Simulation summary

* Ga3Mn2 (P-3m1, trigonal), -3.6% biaxial strain in the (0001) plane, other dimensions held: LDA magnetic moment 0.51 μB per atom
* B6F2Li2O9 (Cc, monoclinic), oxygen monovacancy, site 4a at 0.25 0.31 0.57: HSE06 (+2/0) transition level above the valence band 3.63 eV, (+2/0) transition level below the conduction band 4.48 eV
* F10K4ORu2 (I4/mmm, tetragonal): r2SCAN shifted to the HSE06 gap refractive index n (λ → ∞) 2.07, ε_inf 4.27, long-wavelength Δn 1.291, Δn(589 nm) 2.735, direct absorption edge (α = 1 μm⁻¹) 2.47 eV
* CoO3Zn (C2/c, monoclinic), at 600 K: r2SCAN+U lattice contribution to the thermal conductivity along a within one grain of size 100 nm 2.2 W/(m K), lattice thermal conductivity along the b axis within a single 100 nm grain 3.5 W/(m K), c-axis lattice thermal conductivity of a single 100 nm grain 4.5 W/(m K)
* As2BaIr2 (C2/c, monoclinic): r²SCAN σ_abs/V for a small spherical nanoparticle in water at λ = 400–700 nm 16 μm²/μm³, σ_abs/V for a small spherical nanoparticle in water at λ = 700–1350 nm 5.4 μm²/μm³
* YScO3(001) on top of Mg2Sn(110): r2SCAN+rVV10 work of separation 1.39 J/m2, shortest distance across the interface 1.99 angstrom, interface dipole barrier -1.62 eV
* GaSe (C2/m): r2SCAN+rVV10 compression modulus 28 GPa [experiment: GaSe (P-6m2): bulk modulus = 35.5 GPa (synchrotron X-ray diffraction in a diamond anvil cell)]
* CdClMnO2 (P21/m, monoclinic): r2SCAN+U occupation n_3p per Cl atom 5.7, chlorine 3p band centre (filled states only, valence band top at zero) -2.48 eV
* MoNb3S7Se (R3m, rhombohedral): r2SCAN+rVV10 enthalpy of formation -1.13 eV atom⁻¹
* RbTbSe2(10-14)/monoclinic ZrO2(110): r2SCAN+rVV10 with HSE06 band edges (remark: 4f levels left out) valence band lineup (RbTbSe2 measured from ZrO2) 2.14 eV, conduction band lineup (RbTbSe2 measured from ZrO2) -0.52 eV
* C7Y4 (001) surface (P21/c, monoclinic), outermost layer Y, subsurface 2 C: r²SCAN offset of the empty surface band minimum below the bulk CBM 0.37 eV, directionally averaged tensile surface stress -0.7 N/m
* C14H10BrNO2 (P-1, triclinic): r2SCAN+rVV10 shifted to the HSE06 gap refractive index at 589 nm in a direction 44° from the a axis 1.72, refractive index at 589 nm for light polarized at 37° to b 1.87, refractive index at 589 nm for light polarized at 53° to b 2.04
* a-Ga0.4O0.6, platinum replacing gallium: HSE06 (remark: this method failed its lab check; a learned potential made the glass; often metastable) site-to-site spread (1σ) of the (-1/-2) transition level above the valence band maximum 0.24 eV, site-to-site spread (1σ) of the (-2/-3) transition level above the valence band maximum 0.88 eV, site-to-site spread (1σ) of the (-1/-3) transition level above the valence band maximum 0.39 eV
* AlCuPtTi (F-43m, cubic): r²SCAN compression modulus 180 GPa
* Cu2GeSe4Sr (Ama2, orthorhombic), fluorine replacing selenium, site 4b at 0.25 0.05 0.25, in the growth that favours it most: r2SCAN with HSE06 band edges defect formation energy at mid-gap 2.17 eV
* Cl6FeLiRb2 (Fm-3m, cubic): r2SCAN+U shifted to the HSE06 gap direct absorption edge (α = 10 μm⁻¹) 3.39 eV, α_direct at λ = 589 nm 0.00 per μm, ideal solar cell efficiency η (thickness L = 0.5 μm, direct absorption) 3.3 %
* CoLaY (Immm, orthorhombic), +1.6% uniaxial strain along [100]: PBEsol frequency of the lowest Γ-point optical mode (negative values denote imaginary frequencies) 55.32 cm-1
* C11H8FeN4O7 (P-1, triclinic): HSE06 calculated min. direct gap 1.16 eV
* Hf2MnNi3 (P63/mmc, hexagonal): r²SCAN hafnium 5d density of states at the Fermi energy per eV per hafnium atom 0.88, manganese 3d density of states at the Fermi energy per eV per manganese atom 0.48, nickel 3d density of states at the Fermi energy per eV per nickel atom 0.50
* amorphous Si54C38H8 at 2.327 g/cm³: r2SCAN+rVV10 (remark: a learned potential made the glass) E 155.787 GPa, average nearest-neighbor bond length 1.993 angstrom, formation energy 0.242 eV atom⁻¹, scalar pressure -5.528 GPa
* RbBa2Cr2Cl11 (I4/mmm): HSE06 calculated band gap Eg 3.89 eV
* Cu(001) on SrO-ended SrTiO3(001) (cubic perovskite structure): r2SCAN+rVV10 with HSE06 band edges n-type Schottky barrier 0.55 eV
* Au2CoLa6 (P21/c, monoclinic): r²SCAN DOS at the Fermi level 0.90 per eV per atom
* CN2TaTi2 (Immm, orthorhombic): the RPA on formation and cohesion (on r2SCAN's orbitals) (remark: from hcp Ti) formation energy E_f at the RPA level -1.35 eV atom⁻¹